{"formula": "Sb2S6O21", "sg": "P-1", "case": "Mg_Sb defect, most favourable growth environment for this defect, position 2i, (x, y, z) = (0.24, 0.08, 0.74)", "xc": "r2SCAN+rVV10 with HSE06 band edges", "remark": "further charges may be stable", "formation energy (E_F = E_g/2) [eV]": 0.27}
{"formula": "C15 Co2Ti", "xc": "EAM (force field)", "cell volume per atom [Å3/atom]": 13.1, "experimental value": "volume = 12.55 Å³/atom (diffraction)"}
{"formula": "GaFe5Mn2N8", "sg": "Cm", "xc": "r²SCAN", "magnetic moment [μB per atom]": 0.19}
{"formula": "Ta2Te3", "sg": "C2/m", "xc": "r2SCAN+rVV10", "volume-specific absorption cross-section σ_abs/V of a small sphere in H₂O (400–700 nm) [μm²/μm³]": 11, "volume-specific absorption cross-section σ_abs/V of a small sphere in H₂O (700–1350 nm) [μm²/μm³]": 4.2}
{"formula": "PbInSb", "sg": "R3m", "case": "same cell size and shape as InSnSb", "xc": "r²SCAN", "⟨d_NN⟩ [Å]": 3.012, "average distance from the Pb site to its 6 nearest neighbors [Å]": 3.183}
{"formula": "Ru2TbB2", "sg": "I4/mmm", "case": "same cell size and shape as TbFe2B2", "xc": "r²SCAN", "remark": "doubtful: it relaxed to a cell whose proportions differ from the given one's by over 8%", "calculated E_gap [eV]": 0.00}
{"formula": "AgH3C5O3S", "sg": "P-1", "case": "T = 300 K", "xc": "r²SCAN", "volumetric heat capacity at constant volume [MJ/(m³ K)]": 1.76}
{"formula": "InPtRu2Sc4", "sg": "R-3m", "xc": "r²SCAN", "electronic density of states N(E_F) with SO coupling [per eV per atom]": 0.30}
{"formula": "GaCdBO4", "sg": "I-4", "xc": "HSE", "calculated minimum vertical gap between the valence and conduction bands [eV]": 4.61, "calculated band-gap energy (incl. SOC) [eV]": 4.28}
{"formula": "TlMgSb", "sg": "Pnma", "xc": "r2SCAN+rVV10", "electron band mass [m_0]": 0.19}
{"formula": "MnSr2As2", "sg": "Ibam", "case": "T = 600 K", "xc": "r2SCAN+rVV10", "size of cubic forces relative to harmonic forces in per cent for classical thermal motion": 26, "4ph percentage of the scattering rate of heat-carrying modes": 13, "percent of lattice heat conduction due to interband phonon tunneling": 14}
{"formula": "TiV4W", "sg": "F-43m", "xc": "OFR2", "average DOS within approximately ±0.2 eV of the Fermi level [states/eV per atom]": 1.627}